We ran r²SCAN on Sc4Ir7Si6 (space group Im-3m) and found that its equilibrium volume at 300 K is 15.32 Å^3/atom, its density ρ at T = 300 K is 10.80 g/cc, its static bulk modulus is 203 GPa, its bulk modulus of elasticity at 0 K is 200 GPa, its bulk modulus of elasticity at 300 K is 196 GPa and its Cp at 300 K is 391 J/(mol K). Experiment gives Ag3Sn (Pmmn) a volume of 18.49 Å³/atom (diffraction) and a density of 9.83 g/cm³ (aged filings). We ran r²SCAN on epsilon-Ag3Sn (space group Pmmn) and found that its equilibrium volume at 300 K is 19.23 Å^3/atom, its density ρ at T = 300 K is 9.55 g/cc, its static bulk modulus is 88 GPa, its bulk modulus of elasticity at 0 K is 86 GPa, its bulk modulus of elasticity at 300 K is 78 GPa and its Cp at 300 K is 105.2 J/(mol K). Measurements on Pd4S (P-421c) find a density of 10.27 g/cm³ (single crystal, 298 K) and a heat capacity of 27.476 cal/(mol K) (298 K). When Pd4S (space group P-421c) is calculated with r²SCAN, the equilibrium volume at 300 K is 15.13 Å^3/atom, the density ρ at T = 300 K is 10.05 g/cc, the static bulk modulus is 156 GPa, the bulk modulus of elasticity at 0 K is 152 GPa, the bulk modulus of elasticity at 300 K is 143 GPa and the Cp at 300 K is 125.0 J/(mol K). When V5Sb4 (space group I4/m) is calculated with r²SCAN, the equilibrium volume at 300 K is 20.74 Å^3/atom, the density ρ at T = 300 K is 6.60 g/cc, the static bulk modulus is 61 GPa, the bulk modulus of elasticity at 0 K is 61 GPa, the bulk modulus of elasticity at 300 K is 61 GPa and the Cp at 300 K is 216.0 J/(mol K). Measurements on PbTiO3 (P4mm) find a volume of 12.66 Å³/atom (90 K, diffraction), a density of 7.72 g/cm³ (ceramic), a bulk modulus of 82.4 GPa (tetragonal perovskite, powder, 298 K, Birch-Murnaghan fit, K0' fixed at 4, diamond-anvil X-ray diffraction) and a heat capacity of 104.4 J/(mol K) (macedonite, 298.15 K). When tetragonal PbTiO3 (space group P4mm) is calculated with r²SCAN, the equilibrium volume at 300 K is 13.32 Å^3/atom, the density ρ at T = 300 K is 7.55 g/cc, the static bulk modulus is 41 GPa, the Cp at 300 K is 101.0 J/(mol K) and the specific heat c at T = 300 K is 0.333 J g⁻¹ K⁻¹. Measurements on CrFeP (Pnma) find a volume of 11.55 Å³/atom (diffraction). When CrFeP (space group Pnma) is calculated with r²SCAN, the equilibrium volume at 300 K is 11.58 Å^3/atom, the density ρ at T = 300 K is 6.63 g/cc, the static bulk modulus is 182 GPa, the bulk modulus of elasticity at 0 K is 177 GPa, the bulk modulus of elasticity at 300 K is 173 GPa and the Cp at 300 K is 63.9 J/(mol K). We ran r²SCAN on FeCoP (space group Pnma) and found that its equilibrium volume at 300 K is 10.94 Å^3/atom, its density ρ at T = 300 K is 7.38 g/cc, its static bulk modulus is 177 GPa, its Cp at 300 K is 67.2 J/(mol K), its specific heat c at T = 300 K is 0.460 J g⁻¹ K⁻¹ and its electronic contribution to the heat capacity is 0.9 J/(mol K). Experimentally, Zr2Al4C5 (R3m) has a volume of 11.86 Å³/atom (diffraction). We ran r²SCAN on Zr2Al4C5 (space group R-3m) and found that its equilibrium volume at 300 K is 12.15 Å^3/atom, its density ρ at T = 300 K is 4.35 g/cc, its static bulk modulus is 193 GPa, its bulk modulus of elasticity at 0 K is 188 GPa, its bulk modulus of elasticity at 300 K is 187 GPa and its Cp at 300 K is 196 J/(mol K). Experiment gives ZnSnP2 (I-42d) a density of 4.53 g/cm³ (chalcopyrite, from lattice constants) and a bulk modulus of 69.4 GPa (chalcopyrite, 298 K). When chalcopyrite ZnSnP2 is calculated with r²SCAN, the equilibrium volume at 300 K is 22.77 Å^3/atom, the density ρ at T = 300 K is 4.49 g/cc, the static bulk modulus is 74 GPa, the bulk modulus of elasticity at 0 K is 72 GPa, the bulk modulus of elasticity at 300 K is 71 GPa and the Cp at 300 K is 90.0 J/(mol K). When BiSbO4 (C2/c) is measured, the volume is 12.86 Å³/atom (293 K, diffraction). When kyawthuite (BiSbO4) (space group C2/c) is calculated with r²SCAN, the equilibrium volume at 300 K is 13.30 Å^3/atom, the density ρ at T = 300 K is 8.21 g/cc, the static bulk modulus is 83 GPa, the bulk modulus of elasticity at 0 K is 81 GPa, the bulk modulus of elasticity at 300 K is 78 GPa and the Cp at 300 K is 116.4 J/(mol K). Experimentally, RhTe2 (P-3m1) has a density of 8.26 g/cm³ (X-ray density). Experimentally, RhTe2 (Pa-3) has a volume of 22.27 Å³/atom (diffraction). We ran r²SCAN+rVV10 on 1T-RhTe2 (space group P-3m1) and found that its equilibrium volume at 300 K is 24.29 Å^3/atom, its density ρ at T = 300 K is 8.16 g/cc, its static bulk modulus is 54 GPa, its bulk modulus of elasticity at 0 K is 52 GPa, its bulk modulus of elasticity at 300 K is 48 GPa and its Cp at 300 K is 74.4 J/(mol K). When BeCN2 (space group I-42d) is calculated with r²SCAN, the equilibrium volume at 300 K is 9.56 Å^3/atom, the density ρ at T = 300 K is 2.13 g/cc, the static bulk modulus is 89 GPa, the bulk modulus of elasticity at 0 K is 86 GPa, the bulk modulus of elasticity at 300 K is 86 GPa and the Cp at 300 K is 55.2 J/(mol K).